Calculated properties

[r2SCAN meta-GGA] Cr3Ni5 (space group Cmmm, #65): nearest neighbours (Cr–Ni) = 2.50 Å, nearest neighbours (Ni–Ni) = 2.51 Å, nearest neighbours (Cr–Cr) = 2.52 Å
[r2SCAN+rVV10] AlBN2 (space group C2/m): volume = 10.9 Å³/atom
[HSE06 with spin–orbit coupling] Bi4Nb2O11 (space group P-1), holes (remark: The holes are so heavy that they may hop rather than move in bands, which the calculation assumes): Seebeck coefficient at 300 K (doping 1e+18 per cm³) = 712 μV/K, Seebeck coefficient at 300 K (doping 1e+19 per cm³) = 514 μV/K, Seebeck coefficient at 300 K (doping 1e+20 per cm³) = 315 μV/K, Seebeck coefficient at 300 K (doping 1e+21 per cm³) = 113 μV/K
[r2SCAN with spin–orbit coupling] Sc2WO6 (space group P321, #150), n-type carriers: Seebeck coefficient at 300 K (doping 1e+18 per cm³) = -598 μV/K, Seebeck coefficient at 300 K (doping 1e+19 per cm³) = -399 μV/K, Seebeck coefficient at 300 K (doping 1e+20 per cm³) = -204 μV/K, Seebeck coefficient at 300 K (doping 1e+21 per cm³) = -39 μV/K
[r2SCAN meta-GGA] Cd2OTe (space group Pnma, #62) (remark: doubtful): lattice constant c = 14.19 Å
[r2SCAN meta-GGA] SnCN2 (space group Pnma, #62), spin-paired calculation: density = 4.18 g/cm³, cohesive energy = 4.97 eV/atom
[r2SCAN meta-GGA] CuRu3O12 (space group R3c), 99Ru Mössbauer spectrum: isomer shift against Ru metal (Ru) = 0.87 mm/s, quadrupole coupling (Ru) = 0.56 mm/s, field gradient Vzz (Ru) = 7.22 ×10²¹ V/m², field gradient's asymmetry (Ru) = 0.33
[HSE06 hybrid DFT] Ga0.35In0.65TaO4 (space group P2/c, #13), randomly mixed alloy: theoretical band gap = 5.27 eV
[r2SCAN with HSE06 band edges] brannerite-type zinc metavanadate, antisite vanadium on the Zn sublattice, under the most favorable growth conditions for the defect: formation energy with Fermi level at valence band top (charge +3) = -5.68 eV, formation energy with Fermi level at valence band top (charge +2) = -3.98 eV, formation energy with Fermi level at valence band top (charge +1) = -2.01 eV, formation energy with Fermi level at valence band top (charge 0) = 0.82 eV
[r2SCAN meta-GGA] TiV2C (space group Cmcm): interband ε2 (3 eV) = 20, interband ε2 (5 eV) = 11
[r2SCAN meta-GGA] Pd2ZnIn2 (space group P-3m1, #164): unscreened plasma energy of free electrons = 6.58 eV, least unscreened plasma energy over polarisations = 6.04 eV, lowest plasmon = 12.35 eV, plasmonic quality −ε1/ε2 at 633 nm = 0.04, sunlight absorbed by an opaque piece = 36 %, daylight through a 10 nm film = 31 %
[r2SCAN meta-GGA] ScAu4ZnAl2 (space group R-3m, #166): elastic constant (C11) = 201 GPa, elastic constant (C12) = 110 GPa, elastic constant (C13) = 99.0 GPa, elastic constant (C33) = 108 GPa, elastic constant (C44) = 27.6 GPa, elastic constant (C14) = -16.7 GPa
[r2SCAN with HSE06 band edges] La2GaN3 (space group C2/c), interstitial H (remark: further charges may be stable): transition level above valence band (+1/-1) = 1.80 eV, transition level below conduction band (+1/-1) = 0.83 eV
[the study of doping limits (r2SCAN, against HSE06's band edges)] zinc blende magnesium monosulfide: n-type doping limit below the conduction-band bottom = -0.62 eV, p-type doping limit above the valence-band top = 0.56 eV
[r2SCAN+rVV10] Tl3U2NpS6 (space group C2/m, #12): energy above hull = 50 meV/atom, cohesive energy = 4.92 eV/atom, density = 7.79 g/cm³, formation energy with spin-orbit coupling = -1.314 eV/atom
[r2SCAN meta-GGA] Co2PtSi2 (space group P4/mbm): states at the Fermi level per eV per atom of its element (Co 3d) = 0.64, states at the Fermi level per eV per atom of its element (Pt 5d) = 0.38, states at the Fermi level per eV per atom of its element (Si 3p) = 0.15
[r2SCAN+rVV10] SrPdSnSb (space group Cmcm, #63): electrons per atom (filled shells, Sb 5s) = 1.7, band centre from the Fermi level (filled shells, Sb 5s) = -9.64 eV, electrons per atom (filled shells, Sb 5p) = 3.8, band centre from the Fermi level (filled shells, Sb 5p) = -3.09 eV
[r2SCAN meta-GGA] trirubidium arsenate (Rb3AsO4) (space group Pnma, #62) (remark: without LO-TO splitting): highest zone-center phonon = 819 cm-1
[r2SCAN meta-GGA] LaZn2GaGe (space group Imm2, #44): field gradient Vzz (La) = 5.06 ×10²¹ V/m², field gradient's asymmetry (La) = 0.34, quadrupole coupling size (La) = 25.2 MHz, highest NQR line (La) = 5.33 MHz, field gradient Vzz (Ga) = 6.47 ×10²¹ V/m², field gradient's asymmetry (Ga) = 0.47
[r2SCAN meta-GGA] Hg2CdZnS4 (space group I-42m) (remark: signs depend on the cell's orientation): piezoelectric stress coefficient (e14) = -0.56 C/m², piezoelectric stress coefficient (e36) = -0.37 C/m²
[r2SCAN meta-GGA] La2Pd12Si7 (space group P-3): reflectance (450 nm) = 47 %, reflectance (550 nm) = 50 %, reflectance (633 nm) = 54 %, reflectance (650 nm) = 55 %
[HSE06 with spin–orbit coupling] magnesium telluride (MgTe) (space group R3m, #160), n-type carriers: Seebeck coefficient at 300 K (doping 1e+18 per cm³) = -278 μV/K, Seebeck coefficient at 300 K (doping 1e+19 per cm³) = -109 μV/K
[r2SCAN meta-GGA] Y2Ru3Pt (space group R-3m, #166): width of hyperbolic range = 0.00 eV, mean interband ε2 from 800 to 2500 nm = 61
[r2SCAN meta-GGA] NbAu4Zn3 (space group P4/mmm, #123): formation energy = -0.21 eV/atom
[PET-OMat-S (machine-learned potential)] In4AlP4Sb (space group Imm2, #44): lowest optical phonon at the zone centre (negative if imaginary) = 35.65 cm⁻¹
[HSE06 hybrid DFT] Ba2Pd(PO4)2(2 0 -1) surface (space group C2/m, #12), terminated by Ba over O, from the bulk band edges: surface ionization energy = 5.29 eV
[r2SCAN meta-GGA] Li2Au2GaGe (space group P-6m2, #187): states at the Fermi level per eV per atom of its element (Au 5d) = 0.084, states at the Fermi level per eV per atom of its element (Ga 4s) = 0.077, states at the Fermi level per eV per atom of its element (Ga 4p) = 0.51, states at the Fermi level per eV per atom of its element (Ge 4s) = 0.056, states at the Fermi level per eV per atom of its element (Ge 4p) = 0.40
[r2SCAN meta-GGA] barium molybdate(VI) (BaMoO4) (space group Pnma, #62) (remark: has imaginary modes; without LO-TO splitting): highest zone-center phonon = 927 cm-1 [experiment: BaMoO4 (I41/a): highest zone-centre phonon = 892 cm⁻¹ (spontaneous Raman)]
[r2SCAN+rVV10] Na2PbUSe4 (space group P2/m): theoretical least direct gap = 0.90 eV, theoretical band gap with spin-orbit coupling = 0.60 eV
[r2SCAN+rVV10] AgIn2SbTe2 (space group Cmc2_1, #36) (remark: may be too low, without LO-TO splitting): highest phonon frequency = 193 cm-1
[r2SCAN+rVV10 with HSE06 band edges] BaAg2SnSeS3 (space group P1, #1), Al dopant on a Sn site, under the most favorable growth conditions for the defect: formation energy with Fermi level in mid gap = -0.31 eV
[r2SCAN meta-GGA] La21Mn8C12Bi7 (space group Fm-3m, #225): field gradient Vzz (Mn) = 5.70 ×10²¹ V/m², field gradient's asymmetry (Mn) = 0.00, quadrupole coupling size (Mn) = 45.5 MHz, highest NQR line (Mn) = 13.7 MHz, field gradient Vzz (C) = 1.14 ×10²¹ V/m², field gradient's asymmetry (C) = 0.92